Computed values

TlTeS (P1, no. 1) | MS1 | average volume per atom: 32.8 Å3/atom
Ba3HfTiSnO9 (P3m1, no. 156) | r²SCAN | average volume per atom: 13.8 Å3/atom
Y2PtN2 (I4/mmm) | r²SCAN | average volume per atom: 15.0 Å3/atom
Na2In2GeSe6 (Cc, no. 9) | r²SCAN | average volume per atom: 29.4 Å3/atom; vs measured: volume = 28.33 Å³/atom (293 K, diffraction)
MgB2C (Cmcm, no. 63) | r²SCAN | average volume per atom: 9.5 Å3/atom
Hf2MgN (Cmcm) | r²SCAN | average volume per atom: 16.8 Å3/atom
Yb3Ge8 (P-1) | r²SCAN | average volume per atom: 21.2 Å3/atom; vs measured: volume = 21.10 Å³/atom (diffraction)
K5AgO2Te (P4/mmm) | AM05 | average volume per atom: 30.2 Å3/atom
La4NiIr3 (Pmm2, no. 25) | r²SCAN | average volume per atom: 23.8 Å3/atom
Nb2SnReSe8 (Cm, no. 8) | rev-vdW-DF2 | average volume per atom: 22.6 Å3/atom
La3Rh9B2As (P-3m1) | r²SCAN | average volume per atom: 16.6 Å3/atom
In3PO4 (P63) | r2SCAN+rVV10 | average volume per atom: 17.2 Å3/atom
TiPd3Si3 (C2/c, no. 15) | r²SCAN | average volume per atom: 14.6 Å3/atom
C4H12N2O13Sr2 (P-1, no. 2) | r2SCAN+rVV10 | average volume per atom: 10.5 Å3/atom
La3Zr3Pd8 (R3, no. 146) | PET-OMAD-S (machine-learned potential) | average volume per atom: 20.1 Å3/atom
In7N2PAs4 (Imm2, no. 44) | GFN1-xTB (tight binding) | average volume per atom: 23.9 Å3/atom
(InxSc1−x)2O3 (x = 0.104) (Ia-3, no. 206), random alloy | r²SCAN | average volume per atom: 12.0 Å3/atom
Mn6C2O (P42/mnm) | HSE (remark: doubtful: the cell isn't fully relaxed) | average volume per atom: 13.1 Å3/atom
Ce4Cu4O4TeS3 (I4mm, no. 107) | SevenNet-0 (machine-learned potential) | average volume per atom: 16.9 Å3/atom
Ba2Sr (I4/mmm, no. 139) | r²SCAN | average volume per atom: 64.0 Å3/atom
InB5PSb5 (P3m1, no. 156) | PET-OMat-S (machine-learned potential) | average volume per atom: 19.8 Å3/atom
SeO2 (P212121), at 1 GPa | rev-vdW-DF2 | average volume per atom: 13.9 Å3/atom; vs measured: SeO2 (P42/mbc) at ambient pressure: volume = 14.58 Å³/atom (139 K, diffraction)
ZrCuAl2 (P4/mmm, no. 123) | r²SCAN | average volume per atom: 16.2 Å3/atom
FrNiI3 (P63/mmc) | r2SCAN+U+rVV10 | average volume per atom: 37.8 Å3/atom
wurtzite ZnS (P63mc) | HSE | average volume per atom: 20.0 Å3/atom; vs measured: volume = 19.81 Å³/atom (diffraction)
YTaO4 (Cmc21, no. 36), +1.5% strain applied along the [001] axis | GGA-PBEsol | average volume per atom: 13.2 Å3/atom; vs measured: unstrained YTaO4 (P2/c): volume = 12.25 Å³/atom (diffraction)
NbAl (P4/mmm, no. 123) | r²SCAN | average volume per atom: 16.7 Å3/atom
HgGa4As4Se (R3m, no. 160) | HSE06+D3 | average volume per atom: 23.1 Å3/atom
Sn4PbS2Se3 (Imm2, no. 44), under an applied pressure of 3 GPa | PET-OMat-S (machine-learned potential) | average volume per atom: 25.6 Å3/atom
ordered Cs0.5Rb0.5AuClF2 (Cm, no. 8) | PET-MAD-S 1.6 (machine-learned potential) | average volume per atom: 25.4 Å3/atom
Zn3TeS2 (Cc, no. 9) | r²SCAN | average volume per atom: 22.3 Å3/atom
Xe (Im-3m) | vdW-DF3-opt2 | average volume per atom: 58.1 Å3/atom